DFT results

| formula | symmetry | case | theory | remark | result | measured |
|---|---|---|---|---|---|---|
| monoclinic Pt4B3 | C2/m | - | r²SCAN | - | enthalpy of formation -0.1 eV/atom | - |
| rhombohedral perovskite praseodymium orthoaluminate | - | - | PBEsol, harmonic | - | minimum PBEsol ω_opt at Γ (< 0 if imaginary) 51 1/cm; PBEsol maximum zone-center phonon frequency without the nonanalytic term 753 1/cm; min ωph(q) over cell-doubling q (PBEsol, < 0 if imaginary) 80 1/cm; GGA-PBEsol frequency of the leading phonon instability (negative, 0 if absent) 0 1/cm; maximum lattice vibrational frequency at the PBEsol level 754 1/cm; average phonon frequency (PBEsol) 377 1/cm | - |
| tetragonal ZrNiIr2 | P4/mmm | - | r²SCAN | - | net magnetic moment μ 0.0 Bohr magnetons per atom | - |
| Ag2BaSiSe4 | I-42m | - | HSE06 | - | net magnetic moment μ 0.0 Bohr magnetons per atom | - |
| SnSi5C6 | P3m1 | Sb substituting for Si (site 2 of 5), 1 in 20 | GGA-PBEsol | - | lattice parameter a 3.183 Å; cell length c 15.65 Å; average distance from the dopant site to its 4 nearest neighbors 2.083 Å; change in cell volume per atom 1.626 % | - |
| tetragonal CsHgCl3 | P4/mmm | - | HSE06 | - | atomic volume 32 A^3/atom | CsHgCl3 (P21/c): volume 31.11 Å³/atom (diffraction) |
| hexagonal TiCuSi | P-62m | - | r²SCAN | - | atomic volume 14 A^3/atom | - |
| cristobalite-type boron arsenate | - | - | PET-OMAD-S (machine-learned potential) | without LO-TO splitting | maximum zone-center phonon frequency (no LO-TO splitting) 917 1/cm | - |
| rhombohedral RbSbBr6 | R-3 | - | r2SCAN+rVV10 | - | D_calc 4.38 g/cm3; formation energy with respect to competing phases 18 meV per atom; crystal binding energy relative to isolated atoms 2.45 eV/atom | - |
| monoclinic KHBPO5 | Cc | - | HSE06 | - | computed electronic band gap 7.9 eV | - |
| cassiterite (tin(IV) oxide) | - | ε_[001] = +1%, uniaxial | GGA-PBEsol | - | ⟨ε⊥⟩ -0.364 % | - |
| hexagonal WSeTe | P63mc | nanosheet, 1-layer-thick film | PET-OMAD-S+D3(BJ) (machine-learned potential) | - | cleavage energy Ecl 1.0 J/m^2 | - |